Experimentally, PbF2 (Fm-3m) has a linear thermal expansion coefficient of 29 10⁻⁶/K (cubic, single crystal), a Grüneisen parameter of 2.08 (fluorite, thermal expansion data), a heat capacity of 74.28 J/(mol K) (fluorite, 300 K) and a standard entropy of 27.35 cal/(mol K) (β, 298 K). According to DFT-PBEsol, cubic PbF2 has a lowest ω_opt(Γ) (< 0 if imaginary) of 113.7 cm^-1, an αV/3 (300 K) of 25.80 ×10⁻⁶ K⁻¹, a thermodynamic Grüneisen parameter γth at 300 K of 2.609, a heat capacity Cp at 300 K of 75.12 J/(mol K) and an entropy at 298.15 K of 110.64 J/(mol K).
According to DFT-r2SCAN, SrFe2PAs (space group I4mm) has a lowest ω_opt(Γ) (< 0 if imaginary) of 115.7 cm^-1, an αV/3 (300 K) of 11.08 ×10⁻⁶ K⁻¹, a thermodynamic Grüneisen parameter γth at 300 K of 1.292, a heat capacity Cp at 300 K of 114.35 J/(mol K) and an entropy at 298.15 K of 140.70 J/(mol K).
At the PET-OMAD-S (machine-learned potential) level, In4PAs2Sb (space group R3m) shows a lowest ω_opt(Γ) (< 0 if imaginary) of 31.11 cm^-1, an αV/3 (300 K) of 5.134 ×10⁻⁶ K⁻¹, a thermodynamic Grüneisen parameter γth at 300 K of 0.589, a heat capacity Cp at 300 K of 189.84 J/(mol K) and an entropy at 298.15 K of 310.56 J/(mol K).
According to PET-OMAD-S (machine-learned potential), BaCa2As2 (space group P-3m1) has a lowest ω_opt(Γ) (< 0 if imaginary) of 74.32 cm^-1, an αV/3 (300 K) of 16.76 ×10⁻⁶ K⁻¹, a linear thermal expansion coefficient perpendicular to the c axis at 300 K of 22.47 ×10⁻⁶ K⁻¹, a linear thermal expansion coefficient parallel to the c axis at 300 K of 5.351 ×10⁻⁶ K⁻¹, a thermodynamic Grüneisen parameter γth at 300 K of 1.431 and a heat capacity Cp at 300 K of 122.70 J/(mol K).
At the DFT-r2SCAN level, BaMg2Sb2 (space group Fddd) shows a lowest ω_opt(Γ) (< 0 if imaginary) of 44.81 cm^-1, an αV/3 (300 K) of 13.74 ×10⁻⁶ K⁻¹, a thermodynamic Grüneisen parameter γth at 300 K of 1.309, a heat capacity Cp at 300 K of 120.75 J/(mol K) and an entropy at 298.15 K of 202.85 J/(mol K).
Measurements on FeAsS (P21/c) find a linear thermal expansion coefficient of 10.3 10⁻⁶/K (300 to 673 K, in situ synchrotron X-ray diffraction), a heat capacity of 68.43 J/(mol K) (298.15 K, calorimetry from 5 K to above 600 K) and a standard entropy of 68.5 J/(mol K) (arsenopyrite, 298 K). At the PET-OMAD-S (machine-learned potential) level, FeAsS (space group P21/c) shows a lowest ω_opt(Γ) (< 0 if imaginary) of 140.3 cm^-1, an αV/3 (300 K) of 7.412 ×10⁻⁶ K⁻¹, a thermodynamic Grüneisen parameter γth at 300 K of 1.298, a heat capacity Cp at 300 K of 64.44 J/(mol K) and an entropy at 298.15 K of 63.24 J/(mol K).
Experiment gives BeO (P63mc) a linear thermal expansion coefficient of 8 10⁻⁶/K (ceramic, typical value), a heat capacity of 25 J/(mol K) (293 K) and a standard entropy of 13.8 J/(mol K) (298 K). Experiment gives BeO (bromellite, P63mc) a Grüneisen parameter of 1.27 (298 K). At the PET-OMAD-S (machine-learned potential) level, BeO (space group P63/m) shows a lowest ω_opt(Γ) (< 0 if imaginary) of 238.6 cm^-1, an αV/3 (300 K) of 3.876 ×10⁻⁶ K⁻¹, a thermodynamic Grüneisen parameter γth at 300 K of 0.712, a heat capacity Cp at 300 K of 27.08 J/(mol K) and an entropy at 298.15 K of 17.042 J/(mol K).
According to PET-OMAD-S (machine-learned potential), Sr2CaSe3 (space group P-3m1) has a lowest ω_opt(Γ) (< 0 if imaginary) of 78.58 cm^-1, an αV/3 (300 K) of 15.82 ×10⁻⁶ K⁻¹, a linear thermal expansion coefficient perpendicular to the c axis at 300 K of 12.15 ×10⁻⁶ K⁻¹, a linear thermal expansion coefficient parallel to the c axis at 300 K of 23.16 ×10⁻⁶ K⁻¹, a thermodynamic Grüneisen parameter γth at 300 K of 1.520 and a heat capacity Cp at 300 K of 147.96 J/(mol K).
According to DFT-r2SCAN, Ba2CaSe3 (space group P-3m1) has a lowest ω_opt(Γ) (< 0 if imaginary) of 63.01 cm^-1, an αV/3 (300 K) of 13.93 ×10⁻⁶ K⁻¹, a linear thermal expansion coefficient perpendicular to the c axis at 300 K of 14.15 ×10⁻⁶ K⁻¹, a linear thermal expansion coefficient parallel to the c axis at 300 K of 13.51 ×10⁻⁶ K⁻¹, a thermodynamic Grüneisen parameter γth at 300 K of 1.445 and a heat capacity Cp at 300 K of 148.44 J/(mol K).
At the DFT-r2SCAN level, CO2 (space group Pna21) shows a lowest ω_opt(Γ) (< 0 if imaginary) of 276.4 cm^-1, an αV/3 (300 K) of 4.574 ×10⁻⁶ K⁻¹, a thermodynamic Grüneisen parameter γth at 300 K of 0.822, a heat capacity Cp at 300 K of 33.45 J/(mol K) and an entropy at 298.15 K of 21.510 J/(mol K).
When NbB2 (P6/mmm) is measured, the linear thermal expansion coefficient is 7.9 10⁻⁶/K (293 to 1273 K), the linear thermal expansion coefficient is 5.51 10⁻⁶/K (polycrystal, in the basal plane, 298 to 1023 K, high-temperature X-ray diffraction) and the linear thermal expansion coefficient is 8.4 10⁻⁶/K (along c). When NbB2 (hexagonal, P6/mmm) is measured, the heat capacity is 48 J/(mol K). According to DFT-PBEsol, NbB2 (space group R-3m) has a lowest ω_opt(Γ) (< 0 if imaginary) of 339.2 cm^-1, an αV/3 (300 K) of 4.472 ×10⁻⁶ K⁻¹, a linear thermal expansion coefficient perpendicular to the c axis at 300 K of 4.457 ×10⁻⁶ K⁻¹, a linear thermal expansion coefficient parallel to the c axis at 300 K of 4.502 ×10⁻⁶ K⁻¹, a thermodynamic Grüneisen parameter γth at 300 K of 1.122 and a heat capacity Cp at 300 K of 53.82 J/(mol K).
At the DFT-PBEsol level, AuBi (space group Cmcm) shows a lowest ω_opt(Γ) (< 0 if imaginary) of 47.17 cm^-1, an αV/3 (300 K) of 9.684 ×10⁻⁶ K⁻¹, a thermodynamic Grüneisen parameter γth at 300 K of 0.834, a heat capacity Cp at 300 K of 50.18 J/(mol K) and an entropy at 298.15 K of 107.10 J/(mol K).